{"formula": "LaMgBePN4", "sg": "#1", "case": "site: La2", "xc": "PBEsol ΔSCF, scaled to measurement", "estimated lowest 4f→5d absorption energy of Ce³⁺ [eV]": 2.14}
{"formula": "NaYP2O7", "sg": "#4", "xc": "r²SCAN+U ΔSCF, scaled to measurement", "estimated lowest 4f→5d absorption energy of Ce³⁺ [eV]": 4.10}
{"formula": "Cs3Y2I9", "sg": "#194", "xc": "PBEsol ΔSCF, scaled to measurement", "estimated lowest 4f→5d absorption energy of Ce³⁺ [eV]": 3.15}
{"formula": "A-type Gd2O3", "xc": "r²SCAN+U ΔSCF, scaled to measurement", "estimated lowest 4f→5d absorption energy of Ce³⁺ [eV]": 2.91}
{"formula": "LaYS3", "sg": "#73", "xc": "PBEsol ΔSCF, scaled to measurement", "estimated lowest 4f→5d absorption energy of Ce³⁺ [eV]": 2.91}
{"formula": "Cs7Ca2H11", "sg": "#139", "xc": "r²SCAN+U ΔSCF, scaled to measurement", "estimated lowest 4f→5d absorption energy of Ce³⁺ [eV]": 2.24}
{"formula": "Li2Ba2SrCaSi2N6", "sg": "#15", "xc": "r²SCAN+U ΔSCF, scaled to measurement", "estimated lowest 4f→5d absorption energy of Ce³⁺ [eV]": 1.41}
{"formula": "LaSiO3F", "sg": "P-62c", "xc": "PBEsol ΔSCF, scaled to measurement", "estimated lowest 4f→5d absorption energy of Ce³⁺ [eV]": 4.50}
{"formula": "TlLaP2S6", "sg": "#14", "xc": "r²SCAN+U ΔSCF, scaled to measurement", "estimated lowest 4f→5d absorption energy of Ce³⁺ [eV]": 3.36}
{"formula": "Ca3SiO5", "sg": "P4/ncc", "xc": "r²SCAN+U ΔSCF, scaled to measurement", "estimated lowest 4f→5d absorption energy of Ce³⁺ [eV]": 3.09}
{"formula": "CaZn(CO3)2", "sg": "#118", "xc": "PBEsol ΔSCF, scaled to measurement", "estimated lowest 4f→5d absorption energy of Ce³⁺ [eV]": 3.26}